Q: What does r2SCAN meta-GGA give for Sr2PdAg2 in C2/m, monoclinic?
A: The convex hull distance ΔE_hull is 38 meV atom⁻¹, the energy of cohesion is 3.07 eV/atom, the DOS at the Fermi level is 0.39 per eV per atom, the γ_bare is 4.60 mJ/(mol K²) and the mass density is 6.13 g cm⁻³.

Task: estimate the a learned potential, harmonic, at constant volume, without any electrons' part, on a structure that the potential relaxed and DFT didn't result for Ba3Zn4 in Immm, orthorhombic.
Answer: harmonic vibrational heat capacity at T = 298 K using a machine-learning force field (MLFF) 172.2 J/(mol K)

Task: estimate the r2SCAN+rVV10 result for La4Sb3S in P2/c.
Answer: convex hull distance ΔE_hull 29 meV atom⁻¹, energy of cohesion 5.27 eV/atom, DOS at the Fermi level 0.30 per eV per atom, γ_bare 5.60 mJ/(mol K²), mass density 6.10 g cm⁻³ and formation energy per atom including spin-orbit coupling -1.730 eV/atom

Q: What does r2SCAN meta-GGA give for Hf2Zr4Al3N3 in C2/c?
A: The convex hull distance ΔE_hull is 64 meV atom⁻¹, the energy of cohesion is 6.25 eV/atom, the DOS at the Fermi level is 0.35 per eV per atom, the γ_bare is 10.0 mJ/(mol K²), the mass density is 7.25 g cm⁻³ and the formation energy per atom including spin-orbit coupling is -1.195 eV/atom.

Q: What does r2SCAN+rVV10 give for a-La2O3-ZrO2-HfO2-TiO2 (23.4 mol% ZrO2, 17.5 mol% HfO2 and 13.1 mol% TiO2, balance La2O3) (remark: a learned potential made the glass)?
A: The vibrational entropy (300 K) is 2.85 k_B per atom and the zero-point energy is 56.5 meV atom⁻¹.

Task: estimate the PBEsol+DMFT result for Sc3Ir2Co in Cmmm, orthorhombic.
Answer: electronic specific heat coefficient Cel/T 8.526 mJ/(mol K²)

Q: What does r2SCAN meta-GGA give for FePt2 in Immm, orthorhombic?
A: The convex hull distance ΔE_hull is 33 meV atom⁻¹, the energy of cohesion is 5.62 eV/atom, the DOS at the Fermi level is 0.57 per eV per atom, the γ_bare is 4.02 mJ/(mol K²), the mass density is 17.05 g cm⁻³ and the formation energy per atom including spin-orbit coupling is -0.262 eV/atom.

Q: What does r2SCAN meta-GGA give for CaAu4Zn in Cmcm?
A: The convex hull distance ΔE_hull is 73 meV atom⁻¹, the energy of cohesion is 3.32 eV/atom, the DOS at the Fermi level is 0.35 per eV per atom, the γ_bare is 4.92 mJ/(mol K²), the mass density is 12.79 g cm⁻³ and the formation energy per atom including spin-orbit coupling is -0.443 eV/atom.

Task: estimate the PBEsol+DMFT result for CaCoSb2 in P4/nmm, tetragonal (pressurized to 4 GPa).
Answer: electronic specific heat coefficient Cel/T 13.784 mJ/(mol K²)

Q: What does r2SCAN meta-GGA give for Zr4C2ON in P2/m?
A: The convex hull distance ΔE_hull is 15 meV atom⁻¹, the energy of cohesion is 7.46 eV/atom, the DOS at the Fermi level is 0.27 per eV per atom, the γ_bare is 5.12 mJ/(mol K²) and the mass density is 6.90 g cm⁻³.

Q: What does r2SCAN meta-GGA give for CaY2HfN4 in P2/m?
A: The convex hull distance ΔE_hull is 95 meV atom⁻¹, the energy of cohesion is 6.27 eV/atom, the DOS at the Fermi level is 0.008 per eV per atom, the γ_bare is 0.152 mJ/(mol K²), the mass density is 6.83 g cm⁻³ and the formation energy per atom including spin-orbit coupling is -1.792 eV/atom.

Task: estimate the r2SCAN+rVV10 result for CuMnInSe3 in Cm.
Answer: constant-volume heat capacity (Cv, 50 K) 57.0 J/(mol K), constant-volume heat capacity (Cv, 100 K) 103.8 J/(mol K), constant-volume heat capacity (Cv, 200 K) 135.0 J/(mol K), constant-volume heat capacity (Cv, 298 K) 142.8 J/(mol K), constant-volume heat capacity (Cv, 600 K) 147.6 J/(mol K) and constant-volume heat capacity (Cv, 1000 K) 148.8 J/(mol K)

Q: What does PET-MAD, harmonic, at constant volume, on a structure that the potential relaxed and DFT didn't give for ScAlTiO5 in P2_1/c, monoclinic?
A: The harmonic vibrational heat capacity at T = 298 K using a machine-learning force field (MLFF) is 143.2 J/(mol K).

Task: estimate the PBEsol+DMFT result for Sc2CoCGe in C2/m, monoclinic.
Answer: electronic specific heat coefficient Cel/T 8.750 mJ/(mol K²)

Q: What does PBEsol+DMFT give for NiSi in P4/nmm (on the lattice of PdSi)?
A: The electronic specific heat coefficient Cel/T is 2.112 mJ/(mol K²).
In experiments on unstrained NiSi (Pnma), the Sommerfeld coefficient is 1.73 mJ/(mol K²).

Q: What does r2SCAN+U give for Mn3Cr3O8 in C2/m?
A: The entropy of lattice vibrations at 50 K is 8 J/(mol K), the entropy of lattice vibrations at 100 K is 41 J/(mol K), the entropy of lattice vibrations at 200 K is 136 J/(mol K), the entropy of lattice vibrations at 298 K is 227 J/(mol K), the entropy of lattice vibrations at 600 K is 434 J/(mol K) and the entropy of lattice vibrations at 1000 K is 605 J/(mol K).